First-principles data

compound; space group; system; lab value; theory; remark; result
InAlTe₃; No. 9; point defect V_Te, 4a (0.39, 0.43, 0.65); -; r²SCAN+rVV10 with HSE06 band edges; further charges may be stable; "unpaired electron number in the q = 0 state 0.00; unpaired electron number in the q = -1 state 1"
CaZnPI; No. 166; -; -; r²SCAN+rVV10; -; "hole eff. mass (ab plane) 0.51 m_e; hole effective mass along [001] 19 m_e"
wurtzite BeSe; -; point defect F_Se, defect formation energy minimized over growth conditions; -; r²SCAN with HSE06 band edges; -; "E_f(q = +1, EF = E_VBM) 0.44 eV; E_f(q = 0, EF = E_VBM) 3.18 eV; E_f(q = -1, EF = E_VBM) 6.00 eV"
C₂₈H₂₈Cl₆Fe₂N₄O₂S₂; No. 2; -; -; r²SCAN+rVV10; -; "Bader partial charge averaged over N sites -1.30 e; Bader partial charge averaged over H sites 0.15 e; Bader partial charge averaged over Fe sites 0.84 e; Bader partial charge averaged over C sites 0.11 e; Bader partial charge averaged over O sites -1.23 e; Bader partial charge averaged over S sites -0.03 e"
Sn3P4; P-43m; (110) surface; -; DFT (r2SCAN); -; surface energy per unit area 0.6 J/m2
C₁₂H₁₇NO₄; No. 2; -; -; r²SCAN+rVV10; -; "Bader partial charge averaged over C sites 0.16 e; Bader partial charge averaged over H sites 0.07 e; Bader partial charge averaged over O sites -0.84 e; Bader partial charge averaged over N sites 0.30 e"
hexagonal BiPO₄; No. 152; -; -; DFT (r2SCAN); signs depend on the cell's orientation; "lattice contribution to the linear electro-optic coefficient r11 -6.78 pm/V; lattice contribution to the linear electro-optic coefficient r41 -0.07 pm/V"
RbKPdAs; No. 40; -; -; hybrid DFT (HSE06); -; "maximum magnitude of the atomic-sphere moment μ(Pd) 0.19 Bohr magnetons; maximum magnitude of the atomic-sphere moment μ(As) 0.14 Bohr magnetons"
Ta₄AlC₂S; No. 187; -; -; DFT (r2SCAN); -; "Ta 5d contribution to N(EF) in states per eV per Ta atom 0.39; Al 3p contribution to N(EF) in states per eV per Al atom 0.092; C 2p contribution to N(EF) in states per eV per C atom 0.059; S 3p contribution to N(EF) in states per eV per S atom 0.082"
3R graphite (C); -; -; -; rev-vdW-DF2; -; lowest ω_opt(Γ) (< 0 if imaginary) 852.1 1/cm
Y2CuGe4O12; P-1; at 300 K; -; DFT (r2SCAN); -; "cubic-to-harmonic force ratio in percent at classical thermal displacements 15; four-phonon share of heat-carrying phonon scattering in per cent 15; wave-like tunneling share of κL in percent 11"
CaLaNi2Si4; Amm2; at 6 GPa; -; PET-MAD-S 1.6 (machine-learned potential); -; lowest ω_opt(Γ) (< 0 if imaginary) 93.36 1/cm
Bi₂Ge₃O₉; No. 176; point defect Pb_Bi; -; r²SCAN with HSE06 band edges; -; "transition level ε(-1/0) measured from the VBM 1.22 eV; transition level ε(-1/0) measured down from the CBM 3.31 eV"
LaY2In; Pmm2; -; -; DFT (PBEsol); -; B0 44 GPa
Ti2SbS6; C2/m; -; -; r²SCAN+rVV10; -; "G 21.1 GPa; tensile modulus 53.3 GPa; Poisson's ratio (μ) 0.26; calculated density 3.57 g/cm^3; bulk modulus −V(∂P/∂V) 28.5 GPa; universal anisotropy index A^U 9.2"
La₄Ni₃O₁₀; No. 139; -; La4Ni3O10 (monoclinic trilayer Ruddlesden-Popper, P21/c): bulk modulus = 188 GPa (powder, 300 K, high-pressure synchrotron XRD); r²SCAN+U; -; "dω_max/dP 7.1 cm-1/GPa; mode Grüneisen parameter of the highest-frequency phonon 1.94; minimum of −∂ln ωi/∂ln V over modes with ωi ≥ 50 cm-1 0.93; K0 177 GPa"
burpalite (Na₂CaZrSi₂O₇F₂); -; point defect Al_Zr; -; r²SCAN with HSE06 band edges; further charges may be stable; "ZPL energy for electron capture by the 0 charge state 4.81 eV; lattice reorganization energy λ (e⁻ capture, initial q = 0) 1.55 eV; average vibrational quantum for electron capture by a centre of charge 0 74 meV; lower bound on the electron–phonon coupling strength (Huang–Rhys S) for electron capture at defect charge 0 20.9; classical CC-diagram barrier to nonradiative electron trapping by a defect of charge 0 1.71 eV; free-to-bound emission peak (radiative electron capture, initial q = 0) 3.26 eV"
AgC₄NH₃I; No. 2; -; -; r²SCAN+rVV10; -; "in-plane conduction-band effective mass 4.7 m_e; electron effective mass for density of states calculations 5.3 m_e; effective density of states in the conduction band at 300 K 3e+20 cm^-3; splitting between the lowest and second-lowest conduction bands 1.37 eV; mh* 1.9 m_e; hole effective mass parallel to the layers 1.6 m_e"
Tm₂Pd₂In; No. 127; -; -; DFT (r2SCAN); -; "ωp 3.71 eV; Fermi-surface rms average of vF 4.89 ×10⁵ m/s; figure of merit ρ0λ 19.5 ×10⁻¹⁶ Ω m²; minimum plasma frequency 3.26 eV; largest principal plasma frequency 4.47 eV; best-axis ρλ 14.9 ×10⁻¹⁶ Ω m²"
Ba9Ta2(N3)N9; P-1; -; -; r²SCAN shifted to the HSE06 gap; -; "calculated energy difference ΔE (absorption onset minus band gap) 0.11 eV; photon energy at which the direct absorption coefficient reaches 10 μm⁻¹ 2.50 eV; 589 nm absorption coefficient due to k-conserving transitions 0.00 per μm; maximum theoretical PV efficiency for a 0.5-micrometer-thick absorber (direct absorption only) 16.1 %"
BiTi₂O₅; No. 2; -; -; r²SCAN+U+rVV10; -; heat of formation -2.7 eV atom⁻¹
PbLa2F8; C2/m; -; -; hybrid DFT (HSE06); -; "calculated Eg (direct) 7.01 eV; calculated Eg (with SOC) 6.34 eV; calculated SOC-corrected minimum direct gap 6.34 eV"
NbNi₃Al₂; No. 123; -; -; DFT (r2SCAN); -; "unscreened Drude plasma frequency ħω_p 6.32 eV; minimum principal-axis bare plasma energy ħω_p,min 5.04 eV; lowest plasmon excitation energy 19.01 eV; αs (opaque sample) 40 %; visible light transmission (VLT) through a 10 nm film 33 %; energy width ΔE of the hyperbolic window 0.00 eV"
wurtzite GaN; -; nearest-neighbor Nᵢ–C_Ga pair; -; hybrid DFT (HSE06); -; "spin magnetic moment in the +3 charge state 1 Bohr magnetons; spin magnetic moment in the +2 charge state 0 Bohr magnetons; spin magnetic moment in the +1 charge state 1 Bohr magnetons; spin magnetic moment in the 0 charge state 0 Bohr magnetons"